[r2SCAN meta-GGA] Sc3GdO6 [No. 54]: volume = 12.8 Å^3/atom
[MS1] CoHf2 [No. 164]: volume = 17.3 Å^3/atom
[r2SCAN meta-GGA] InPt2Y [No. 38]: volume = 20.4 Å^3/atom
[r2SCAN meta-GGA] Al3CoNb2 [No. 194]: volume = 14.8 Å^3/atom
[TM] InB3Sb2As2 [No. 38]: volume = 18.7 Å^3/atom
[HSE06 hybrid DFT] AsTaO4 [No. 88]: volume = 11.1 Å^3/atom
[r2SCAN meta-GGA] chalcostibite CuSbS2 [Pnma], -3.6% uniaxial strain along [010]: volume = 20.6 Å^3/atom [measured: unstrained CuSbS2 (Pnma): volume = 20.69 Å³/atom (diffraction)]
[r2SCAN meta-GGA] SnRh2SrSb [No. 129]: volume = 22.0 Å^3/atom
[MACE-MPA-0 (machine-learned potential)] WZ indium phosphide: volume = 26.7 Å^3/atom [measured: InP (F-43m): volume = 25.41 Å³/atom (diffraction)]
[r2SCAN+rVV10] Nd2O2S (neodymium oxysulfide) [No. 164]: volume = 18.5 Å^3/atom [measured: volume = 18.31 Å³/atom (diffraction)]
[r2SCAN+rVV10] BiCu3SnS4 [Pm]: volume = 20.7 Å^3/atom
[r2SCAN meta-GGA] FeWB2 [No. 62]: volume = 9.2 Å^3/atom